DFT results

* AsPO4 (Pnma): r2SCAN+rVV10 layer exfoliation energy 59.7 meV Å⁻²
* zinc-blende GaAs, -3% equibiaxial strain in (001): DFT (PBE) cell volume per atom 23.0 Å³ per atom [measured: unstrained GaAs (F-43m): volume 22.59 Å³/atom (diffraction)]
* Sc2Ta4O2Se11 (P-1): r2SCAN+rVV10 formation energy from the elements -1.43 eV per atom
* Sr3TiNb2O10 (Cmcm): PBEsol, of the electrons alone, at long wavelengths index of refraction 2.331, optical anisotropy Δn 0.123
* Cu2HgIn3 (Pmma): r2SCAN meta-GGA net spin moment 0.00 Bohr magnetons per atom
* SrReN3 (R3c): HSE06 hybrid DFT calculated direct gap Eg^dir 1.77 eV, calculated band-gap energy (incl. SOC) 1.18 eV
* Ge2S3Se, 2D form, keeping the Sn2S3Se lattice: GLLB-SC (remark: doubtful) electron effective mass 0.38 m0
* NaCl-type CaSe: PET-OMAD-S (machine-learned potential) (remark: without LO-TO splitting) highest optical phonon frequency at Γ 179 cm^-1 [measured: highest zone-centre phonon 168 cm⁻¹ (single crystal, infrared reflection)]
* LiPd2GaO6 (C2): r2SCAN meta-GGA density 5.59 g cm⁻³, cohesive energy 4.11 eV per atom
* ZnBe2Cl6 (Ibam): HSE06 hybrid DFT calculated direct gap Eg^dir 6.76 eV
* γ-Ag3SI: HSE06 hybrid DFT calculated direct gap Eg^dir 1.96 eV [measured: Ag3SI (α, Im-3m): optical gap 1.47 eV (298 K, quenched, photoacoustic spectroscopy)]
* GeSi2O6 (C222), at 3 GPa: r2SCANh calculated minimum direct band gap 6.078 eV
* chalcopyrite CuGaS2 (I-42d): derived from the RPA on formation and cohesion (on PBEsol's orbitals) formation energy per sulfur atom in the random phase approximation -1.43 eV
* Ca4FeO5 (I4/mmm): r2SCAN+U net spin moment 0.00 Bohr magnetons per atom
* Li3In (Fm-3m): r2SCAN, at 300 K with vibrations V(300 K) from r2SCAN with phonon contributions 19.04 Å³ per atom
* CaFe2O5 (C2/c): r2SCAN meta-GGA formation energy from the elements -1.90 eV per atom
* KGaS2 (C2), spin polarisation off: DFT (PBE) density 2.68 g cm⁻³, cohesive energy 3.38 eV per atom
* CrVO2 (P2/c): r2SCAN+U density 4.70 g cm⁻³, ΔE vs. competing phases 157 meV per atom
* In2NP (R3m): r2SCAN meta-GGA average DOS within approximately ±0.2 eV of the Fermi level 0.099 states/eV per atom
* Ga3N2Sb (I-4m2): DFT-LDA cell volume per atom 15.8 Å³ per atom
* CuPt-ordered InGaP2: DFT (PBEsol) S-wave velocity of the polycrystalline material 2.978 km s⁻¹, Debye temperature from elastic constants 348.4 K
* Mn3PbN (Pm-3m): r2SCAN meta-GGA density 8.75 g cm⁻³, ΔE vs. competing phases 85 meV per atom, cohesive energy 3.68 eV per atom, DOS(EF) 0.44 per eV per atom
* BaGeF6 (R-3m): r2SCAN meta-GGA thermal pressure coefficient at 300 K (r2SCAN) 3.40 MPa/K
* LaIrGe3 (I4mm): r2SCAN meta-GGA density 9.12 g cm⁻³, ΔE vs. competing phases -57 meV per atom, cohesive energy 5.31 eV per atom, DOS(EF) 0.28 per eV per atom
* LiTcIr2 (P-6m2): r2SCAN meta-GGA K0 200 GPa
* BiTaTe4 (Pmn21), +1.6% equibiaxial strain in (001): HSE06 hybrid DFT calculated E_gap 0.00 eV
* HfAs2 (Pnma): r2SCAN+rVV10 density 9.76 g cm⁻³, ΔE vs. competing phases -36 meV per atom, cohesive energy 5.15 eV per atom, DOS(EF) 0.09 per eV per atom
* Li2BaSrH6 (P4/mmm): HSE06@PBE calculated minimum direct band gap 2.988 eV
* 3C-Ag, +0.75% equibiaxial strain in (001): r2SCAN meta-GGA (remark: doubtful: the k-mesh, or the interpolation on it, may be too coarse) resistivity ρ at 300 K 1.8 micro-ohm cm [measured: unstrained Ag (Fm-3m): resistivity 1.63 μΩ cm (bulk)]
* Ti2CN (P4/mmm), on the lattice of Zr2CN: DFT-LDA elastic stiffness coefficient c13 51.58 GPa, elastic stiffness coefficient c33 148.5 GPa, elastic stiffness coefficient c44 149.2 GPa, νH 0.091, aggregate compressional wave velocity VP 7.065 km s⁻¹, S-wave velocity of the polycrystalline material 4.738 km s⁻¹ [measured: unstrained Ti2CN (alloy, Fm-3m): Poisson's ratio 0.17 (sound velocity)]
* 1T-PdTe2, +1.2% equibiaxial strain in (0001): DFT (PBE) wavenumber of the lowest-lying optical phonon at the Brillouin zone centre (negative if imaginary) 73.84 cm^-1
* HfSiC2 (R3m), -0.5% equibiaxial strain in (0001): DFT (PBEsol) elastic stiffness coefficient c11 300.2 GPa, elastic stiffness coefficient c12 103.1 GPa, elastic stiffness coefficient c13 101.1 GPa, elastic stiffness coefficient c33 381.8 GPa, elastic stiffness coefficient c44 -22.23 GPa